Calculated properties

Calculations on CaAg2GeS4 (space group I222, No. 23) (ε_[100] = +1.5%, uniaxial) with DFT-PBEsol yield a lowest ω_opt(Γ) (< 0 if imaginary) of 50.86 cm⁻¹.

With r²SCAN+rVV10, we obtain for Ba4Pd3Cu (space group Pmm2) a bulk modulus B0 of 32 GPa.

Calculations on Pb5Ge3O11 (space group P3) with r²SCAN shifted to the HSE06 gap yield a n(0) of 2.05, a high-frequency dielectric constant of 4.19, a n at 589 nm of 2.11, a long-wavelength birefringence of 0.012, a birefringence value (Δn) at λ = 589 nm of 0.013 and a V-number of 21. Experiment gives it a refractive index of 2.142 (mean index).

Calculations on Ti3Ni4Ge4 (space group Immm, No. 71) ((001) plane strained biaxially by +1%) with DFT-r2SCAN yield a maximum distance from Ti to its first-shell neighbors of 2.807 angstrom and a perpendicular strain ε⊥ along the (001) normal of -0.623 %.

Calculations on MgNb2O6 (space group Pbcn, No. 60) with DFT-HSE06 yield a calculated E_gap of 5.20 eV. Measurements on MgNb2O6 (Pbcn) find an optical gap of 4.2 eV (single crystal, 15 K, optical absorption edge).

With DFT-r2SCAN, we obtain for Ca2PO3N (space group Pnma, No. 62) a pressure coefficient of the band gap dE_g/dP of 48.1 meV/GPa, a calculated hydrostatic deformation potential of the gap (dE_g/dlnV) of -4.81 eV, a calculated direct-gap volume deformation potential aV of -4.78 eV and a bulk modulus −V(∂P/∂V) of 99.9 GPa.

With r²SCAN + spin-orbit coupling, we obtain for electrons in SrCuScSeS2 (space group Cmcm) (remark: The undoped crystal's own electrons and holes change the coefficient by 10 μV/K or more up to 10¹⁸ per cm³ at 900 K, and the second set's often at heavier doping and lower temperature too. Those values hang on the gap, and on giving electrons and holes the same relaxation time. r2SCAN usually makes a gap too narrow. HSE06 gives these bands a gap of 1.68 eV) a (S²σ/τ)_max at T = 300 K of 5.4 ×10¹⁰ W/(m K² s), a (S²σ/τ)_max at T = 600 K of 16 ×10¹⁰ W/(m K² s) and a (S²σ/τ)_max at T = 900 K of 28 ×10¹⁰ W/(m K² s).

With DFT-r2SCAN, we obtain for V5Cr4Ni (space group P4/mmm, No. 123) a magnetisation μ0M of 0.053 T and a spin polarization of the density of states at the Fermi level of -64 %.